Calculations on tetragonal InAgSe2 with HSE06 yield a calculated energy gap of 0.9 eV. As measured, it has a band gap of 1.2 eV (powder, optical band gap).
Calculations on AlPt3Ni (space group Cmcm) with r2SCAN yield a total magnetic moment per atom of 0.2 μ_B/atom.
With r²SCAN+rVV10 shifted to the HSE06 gap, we obtain for Tl2H2Te (space group R-3m) a calculated excess of the optical onset over the energy gap of 1.08 eV, a direct absorption onset at α = 10 μm⁻¹ of 1.80 eV, a direct-transition absorption coefficient α(589 nm) of 14 per μm and a limiting efficiency of a 0.5-micrometre-thick solar cell based on the direct absorption spectrum of 6.6 %.
With r2SCAN, we obtain for Al4RaS7 (space group Pmn2_1) (at 300 K) a phononic part of the thermal conductivity for heat flow along the crystallographic a axis of 1.0 W/(m K), a lattice thermal conductivity along the b axis of 1.4 W/(m K) and a κL,c of 1.9 W/(m K).